DFT results

Nb6CrGa (space group Pm-3) by DFT (r2SCAN) => fractional change in magnetic moment per fractional change in volume 2.24, B 167 GPa
Mo5CrGa2 (space group P-4m2) by DFT (r2SCAN) => fractional change in magnetic moment per fractional change in volume 5.09, B 216 GPa
Ru-1212 (Ru-1212) (space group P4/mbm) by DFT (r2SCAN) => fractional change in magnetic moment per fractional change in volume 0.10, B 145 GPa [experimental value: Sr2GdCu2RuO8 (tetragonal, P4/mmm): bulk modulus 147 GPa (powder, Birch-Murnaghan fit to 32 GPa, with pressure derivative 8.5, synchrotron XRD)]
CoNi2Pt (space group I-4m2) by DFT (r2SCAN) => fractional change in magnetic moment per fractional change in volume 0.64
Zr3Co2NiAl3 (space group P-62m) by DFT (r2SCAN) => fractional change in magnetic moment per fractional change in volume 2.97, B 143 GPa
FeIr4CuGa2 (space group P4/mmm) by DFT (r2SCAN) => fractional change in magnetic moment per fractional change in volume 0.39, B 254 GPa
Y2NiFeO6 (space group P21/c) by r²SCAN+U => fractional change in magnetic moment per fractional change in volume 0.10, B 185 GPa
HfCoIrZn (space group F-43m) by DFT (r2SCAN) => fractional change in magnetic moment per fractional change in volume 2.79, B 178 GPa
Sc4FeAu (space group C2/c) by DFT (r2SCAN) => fractional change in magnetic moment per fractional change in volume 1.09, B 68.2 GPa
Ti4CuInC2 (space group P-6m2) by DFT (r2SCAN) => fractional change in magnetic moment per fractional change in volume 0.91, B 139 GPa
ZrFeAl (space group Imma) by DFT (r2SCAN) => fractional change in magnetic moment per fractional change in volume 1.57, B 119 GPa
PbFCl-type europium(III) oxychloride by DFT (r2SCAN) => fractional change in magnetic moment per fractional change in volume 0.09, B 67.0 GPa
Co2Rh2Ir3 (space group C2/m) by DFT (r2SCAN) => fractional change in magnetic moment per fractional change in volume 1.25, B 285 GPa
TaCoAu (space group Cmcm) by DFT (r2SCAN) => fractional change in magnetic moment per fractional change in volume 1.60, B 193 GPa
TiW (space group Pmma) by DFT (r2SCAN) => fractional change in magnetic moment per fractional change in volume 1.68, B 182 GPa
Mn3Ge (space group Pm-3n) by DFT (r2SCAN) => fractional change in magnetic moment per fractional change in volume 0.93, B 77.6 GPa [experimental value: Mn3Ge (hexagonal, P63/mmc): bulk modulus 66 GPa (resonant ultrasound spectroscopy)]